Formula & Space group & Case & experimental value & Method & Remark & Result \\
\hline
Ag3BiCd2O6 & C2/m & Bi vacancy defect (Vac_Bi), in equilibrium with the phases into which the crystal would decompose & - & r2SCAN with HSE06 band edges & - & formation energy with the Fermi level at midgap 6.48 eV \\
Cr3Si-type Nb3Si & - & Re at the Nb position (Re_Nb), 1 in 24 & - & DFT (PBEsol) & - & mean density of states in a window of roughly ±0.4 eV centred on EF 0.985 states/eV per atom \\
La3Cu3Sb4 & I-43d & CB electrons & - & r2SCAN + spin-orbit coupling & The undoped crystal's own electrons and holes change the coefficient by 10 μV/K or more up to 10¹⁹ per cm³ at 600 K and up to 10¹⁹ at 900 K, and the second set's often at heavier doping and lower temperature too. Those values hang on the gap, and on giving electrons and holes the same relaxation time. r2SCAN usually makes a gap too narrow. HSE06 gives these bands a gap of 0.40 eV & S at carrier concentration 1e+18 cm⁻³ and T = 300 K -384 μV/K; S at carrier concentration 1e+19 cm⁻³ and T = 300 K -197 μV/K; S at carrier concentration 1e+20 cm⁻³ and T = 300 K -64 μV/K; S at carrier concentration 1e+21 cm⁻³ and T = 300 K -30 μV/K \\
AgGaSi2As4 & I-4 & - & - & HSE06 with spin-orbit coupling & - & offset of the lowest direct bandgap above the fundamental bandgap (HSE06 hybrid functional with spin–orbit interaction) 0.00 eV; HSE06 energy gap without minus with spin-orbit interaction 0.07 eV \\
TiTa5Nb4 & C2/m & - & - & DFT (r2SCAN) & - & mean Bader atomic volume of titanium 11.4 Å³; mean Bader atomic volume of tantalum 19.3 Å³; mean Bader atomic volume of niobium 17.8 Å³ \\
ErNiB4 & I4/mmm & - & - & DFT (r2SCAN) & - & imaginary part of the interband dielectric function at 3 eV 9.7; imaginary part of the interband dielectric function at 5 eV 7.3 \\
C6H8N10O10 & P-1 & +1.6% biaxial strain in the (010) plane & unstrained C6H8N10O10 (P-1): volume = 10.11 Å³/atom (173 K, diffraction) & rVV10 & - & volume 10 A^3/atom \\
Li4Tb3TmSe8 & R-3m & - & - & DFT (r2SCAN) & - & CBM effective mass 0.50 m₀ \\